- ZrCuGeAs(112) surface in P4/nmm, no. 129, outermost layer As, subsurface Zr: r2SCAN work function φ 4.40 eV
- Na2HfBr6 in C2/m, no. 12: HSE06 calculated min. direct gap 4.203 eV, hole eff. mass (directional harmonic avg.) 1.774 m₀
- La13Gd3O24 in C2, no. 5: r2SCAN shear modulus 44.7 GPa, Young's modulus 119 GPa, Poisson's ratio ν 0.34, mass per unit volume 6.18 g/cm3, bulk modulus under hydrostatic loading 122 GPa, universal elastic anisotropy index 0.17
- Sr2AlGeP in P2_1/m, no. 11, point defect Mg(Al), in the growth that favours it most: r2SCAN+rVV10 with HSE06 band edges midgap formation energy 0.77 eV
- Cs2BaNb2O7 in C2/m: r2SCAN O 2p orbital occupancy per atom 5.0, occupied O 2p band center relative to the valence band maximum -1.96 eV
- K3Tl2US6 in P-1, no. 2: HSE06 calculated smallest valence-to-conduction band separation at the same k-point 0.76 eV
- MoPt2 in Immm, no. 71, -1.5% uniaxial strain along [100]: MEAM (force field) volume 14.8 Å^3/atom [experiment: unstrained MoPt2 (Immm): volume = 14.77 Å³/atom (diffraction)]
- Ni3CoS4 in P-43m, no. 215: HSE06 calculated band gap 0.00 eV
- Ti3Te4 in P63/m: r2SCAN+rVV10 DOS(EF) (with SOC) 0.43 per eV per atom
- Im-3m Nb(110) on I41/amd HfSiO4(110): r2SCAN+rVV10 minimum interfacial distance 2.29 angstrom, interface dipole potential step ΔV 0.52 eV
- WCr2 in I4/mmm, no. 139: r2SCAN formation energy per atom 0.18 eV/atom
- RuS2 (ruthenium disulfide) in Pnnm, no. 58, at 300 K: r2SCAN phonon thermal conductivity along the a axis 28 W/mK, κ_lat (b axis) 32 W/mK, κ_lat (c axis) 41 W/mK [experiment: RuS2 (Pa-3): thermal conductivity = 20 W/(m K) (polycrystal, 300 K)]
- Co3InSn2 in P6/mmm, no. 191: r2SCAN interband contribution to ε2 at 3 eV 13, interband contribution to ε2 at 5 eV 13
- NaSn2 in C2/m, no. 12: r2SCAN mean net atomic charge of Na from Bader analysis 0.82 e, mean net atomic charge of Sn from Bader analysis -0.41 e
- HfCo in Immm, no. 71: r2SCAN minimum hafnium–cobalt bond distance d_min 2.57 angstrom
- La2O3 in P-3m1, Br migration by the interstitial mechanism, hexagonal, charge -1: r2SCAN migration barrier in the (0 0 1) plane 0.91 eV, upper bound to the energy barrier for migration in three dimensions 2.39 eV